SrZnO2 [Pnma, orthorhombic] by a hybrid's calculation of manganese's light (HSE06 ΔSCF on r2SCAN+U's structure, scaled to measurement) -> emission energy Eem of Mn²⁺ 2.13 eV
Na6Ag4Mg5Si5O20 [Pc, monoclinic] by a hybrid's calculation of manganese's light (HSE06 ΔSCF on r2SCAN+U's structure, scaled to measurement) -> emission energy Eem of Mn²⁺ 2.28 eV
MgBe4O5 [I-4, tetragonal] by a hybrid's calculation of manganese's light (HSE06 ΔSCF on r2SCAN+U's structure, scaled to measurement) -> emission energy Eem of Mn²⁺ 2.27 eV
Sr4Mg2WTeO12 [P-1, triclinic] by a hybrid's calculation of manganese's light (HSE06 ΔSCF on r2SCAN+U's structure, scaled to measurement) (remark: relaxed in a mixed state, so perhaps too high) -> emission energy Eem of Mn²⁺ 1.51 eV
ilmenite-type MgSnO3 [R-3] by a hybrid's calculation of manganese's light (HSE06 ΔSCF on r2SCAN+U's structure, scaled to measurement) -> emission energy Eem of Mn²⁺ 1.967 eV